Computed values

The complex formed by a vacant molybdenum site and tantalum substituting for molybdenum in 2H-MoS2 was studied in r2SCAN, where its acceptor level (0/−) above Ev equals -0.11 eV.
Within r2SCAN+U, Ni2MnGeO6 (R3, no. 146) is found to have an in-plane (ab) electron effective mass of 2.8 m_0 and an effective mass of electrons along the crystallographic c axis of 1.5 m_0.
Within r2SCAN, Ti6Pt5Ga (C2/m) is found to have a shear modulus μ of 82.4 GPa, an elastic modulus of 216 GPa, a Poisson's ratio ν of 0.31, a density of 12 g/cm^3, a K of 191 GPa and a universal anisotropy of 0.84.
Within r2SCAN, Rh5In6 (Immm, no. 71) is found to have an interband contribution to ε2 at 0.5 eV of 63, an interband contribution to ε2 at 0.75 eV of 34, an interband contribution to ε2 at 1 eV of 30, an interband contribution to ε2 at 1.25 eV of 26, an interband contribution to ε2 at 1.5 eV of 20 and an interband contribution to ε2 at 2 eV of 13.
Within GFN1-xTB (tight binding), Si (Ia-3) (at 6 GPa) is found to have an atomic volume of 19 Å³ per atom. As measured, Si (Ia-3) at ambient pressure has a volume of 18.26 Å³/atom (diffraction).
R-3m PtCoO2(11-20) on P63/mmc VP(10-10) was studied in r2SCAN+rVV10, where its work of separation equals 2.48 J/m^2, its shortest nearest-neighbor distance across the interface equals 1.94 angstrom and its work function difference (film minus the substrate) equals -0.09 eV.
Within r2SCAN, TmPd2In (Fm-3m) is found to have a ⟨V_Bader⟩(Tm) of 14.2 Å3, a ⟨V_Bader⟩(Pd) of 20.9 Å3 and a ⟨V_Bader⟩(In) of 18.6 Å3.
HoBe3As3 (R-3) was studied in r2SCAN, where its atomic volume equals 18 Å³ per atom.
KCuF6 (C2/m, no. 12) was studied in r2SCAN, where its potassium electric field gradient (Vzz) equals 1.23 ×10²¹ V/m², its asymmetry parameter η of the K EFG tensor equals 0.76, its unsigned quadrupole coupling constant (QCC) of K equals 1.79 MHz, its highest nuclear quadrupole resonance frequency of potassium equals 0.979 MHz, its copper electric field gradient (Vzz) equals -0.16 ×10²¹ V/m² and its asymmetry parameter η of the Cu EFG tensor equals 0.72.
Within r2SCAN, CaPdZnSn2 (I-4m2, no. 119) is found to have a density of states at the Fermi energy of 0.36 per eV per atom.
Within r2SCAN+SOC, Cd4ZnSe5 (R3m) (remark: The undoped crystal's own electrons and holes change the coefficient by 10 μV/K or more up to 10¹⁸ per cm³ at 900 K, and the second set's often at heavier doping and lower temperature too. Those values hang on the gap, and on giving electrons and holes the same relaxation time. r2SCAN usually makes a gap too narrow. HSE06 gives these bands a gap of 1.45 eV) is found to have an undoped electrical conductivity over relaxation time along the a axis at 600 K of 0.00024 ×10¹⁸ per Ω m s, an undoped electrical conductivity over relaxation time along the a axis at 900 K of 0.011 ×10¹⁸ per Ω m s, an intrinsic electrical conductivity in the c direction divided by the relaxation time at 600 K of 0.00021 ×10¹⁸ per Ω m s and an intrinsic electrical conductivity in the c direction divided by the relaxation time at 900 K of 0.0099 ×10¹⁸ per Ω m s.
Sb on Se's site in AlSiSe3 (P-31m) was studied in r2SCAN+rVV10 with HSE06 band edges, where its zero-phonon energy for hole capture at a centre of charge -1 equals 1.53 eV, its relaxation energy for hole capture in charge state -1 equals 0.42 eV, its ⟨ħω⟩ (h⁺ capture, initial q = -1) equals 36 meV, its Huang–Rhys factor (lower bound) for hole capture in the -1 charge state equals 11.8, its classical barrier for nonradiative hole capture in charge state -1 equals 0.73 eV and its photoluminescence peak energy for radiative recombination of a valence-band hole with the defect in charge state -1 equals 1.11 eV.
Within r2SCAN+U, Ba2Co(BO3)2 (C2/m, no. 12) is found to have an elastic stiffness constant C46 of 7.5 GPa.
Ca3Fe2N4 (Imm2, no. 44) was studied in r2SCAN and HSE06, where its frequency ω of the strongest infrared-active mode equals 791 cm-1, its intensity of the strongest IR band equals 2716 km/mol, its sum of infrared (IR) band intensities equals 6694 km/mol and its maximum polar-mode LO frequency ωLO equals 870 cm-1.
YMnCuSb2 (I-4m2, no. 119) was studied in SevenNet-0 (machine-learned potential) (remark: not the ground state), where its bulk modulus B equals 63 GPa.
Ba4SeTe3 (Pmmm, no. 47) was studied in LDA, where its theoretical smallest direct gap equals 1.322 eV.